[HSE06@PBE] AlBPSb (space group P3m1): calculated E_gap = 1.24 eV
[DFT-r2SCAN] IrRhYSi2 (space group P4/nmm): magnetic moment = 0.00 μB/atom
[DFT-r2SCAN] ordered MnGe0.5Si0.5Te3 (space group R3): calculated E_gap = 0.00 eV
[r²SCAN+U] Fe3Mn2F15 (space group C2): calculated minimum direct band gap = 0.92 eV
[r²SCAN+rVV10] AgBiHgI6 (space group C2): ρ_calc = 6.34 g/cm³, energy relative to competing phases = 13 meV/atom, atomization energy per atom = 2.07 eV per atom
[r²SCAN linear response, Monte Carlo] Tc2NiMgO6 (space group R3), transition: Néel: Néel temperature from linear-response theory = 421 K
[derived from perturbation theory for the dielectric response (r²SCAN)] NbS2Cl2 (space group C2/m): difference between the two highest principal refractive indices = 0.131
[BLYP] Mg2SiO4 (space group Fd-3m), at 7.5 GPa (remark: doubtful): harmonic average of the effective mass of holes over crystal directions = 2.993 m₀
[PET-OMAD-S (machine-learned potential)] zircon-type lutetium orthovanadate (space group I41/amd): elastic tensor component C44 = 29.74 GPa, frequency of the highest optical mode at Γ in the computed cell = 853.7 cm⁻¹, polycrystalline Poisson's ratio ν (Hill average) = 0.309, longitudinal sound speed in the polycrystalline material = 5.324 km/s, transverse sound velocity vt of the polycrystalline aggregate = 2.797 km/s, θD from elastic constants = 397.3 K
[rev-vdW-DF2] vacancy-ordered double perovskite cesium titanium bromide: E_form = -1.59 eV per atom [experimental value: formation enthalpy -1553 kJ/mol]
[VASP (PBEsol with hybrid band edges)] InP, doped with 10^17 cm⁻³ Zn, grown at 900 °C with anion share 0: log10 of the p-type carrier density in 1/cm³ = 16.98, acceptor transition level relative to the VBM = 0.0341 eV, thermodynamic supersaturation = -0.961 eV
[DFT-r2SCAN] CuNaSe (space group P4/nmm): ρ_calc = 4.90 g/cm³, energy relative to competing phases = 41 meV/atom, atomization energy per atom = 3.22 eV per atom
[DFT (LDA)] rock-salt zinc oxide (space group Fm-3m): volume per atom = 9.3 Å³ per atom [experimental value: ZnO (P63mc): volume 11.90 Å³/atom (298 K, diffraction)]
[HSE06+D3] MgLiAs (space group Pnma): magnetic moment = 0.00 μB/atom
[r²SCAN+U] CoRa3O5 (space group R3c): ρ_calc = 7.76 g/cm³, energy relative to competing phases = 34 meV/atom
[DFT-r2SCAN] LiMnSbSe4 (space group I-4): ρ_calc = 4.41 g/cm³, atomization energy per atom = 3.11 eV per atom
[DFT-r2SCAN] VTi4S5 (space group P-6m2): bulk modulus K = 129 GPa
[r²SCAN, from the Fermi surface] C54-titanium disilicide: mean plasma frequency = 5.32 eV [experimental value: plasma energy 4.2 eV (optical)]
[DFT-PBEsol] AgPt (space group P-6m2), +1.5% uniaxial strain along [0001]: lattice parameter a = 2.748 Å, length of lattice vector c = 4.825 Å, ρ_calc = 15.95 g/cm³, mean nearest-neighbour (NN) spacing = 2.748 Å, shortest Pt–neighbor distance in the first coordination shell = 2.748 Å, longest Pt bond length in the first coordination shell = 2.887 Å
[DFT-r2SCAN] AlRh2Li (space group Fm-3m): magnetic moment = 0.00 μB/atom
[GLLB-SC] Mg3SrO4 (space group Pm-3m): calculated E_gap = 5.06 eV
[DFT-PBEsol] MoTiN (space group R3m), on the lattice of TiMoC: lowest zone-centre optic mode frequency (negative when imaginary) = 195.0 cm⁻¹, ρab (phonon-limited, 300 K) = 30.14 μΩ·cm, ρc (phonon-limited, 300 K) = 33.43 μΩ·cm, electron-phonon coupling parameter = 0.457, electronic mean free path ℓ at 300 K = 4.033 nm
[PBEsol, Reuss's bound at 300 K] AlAg2Ho (space group Fm-3m): Reuss lower bound on the bulk modulus at T = 300 K from GGA-PBEsol = 91.7 GPa
[DFT-r2SCAN] TaCs2SbO6 (space group C2/m): volume per atom = 17.8 Å³ per atom